Simulation summary

We ran HSE06 hybrid DFT on GaP (P4<sub>2</sub>/mnm, No. 136) and found that its calculated E<sub>gap</sub> is 1.9 eV. In experiments on GaP (F-43m), the band gap is 2.26 eV (300 K).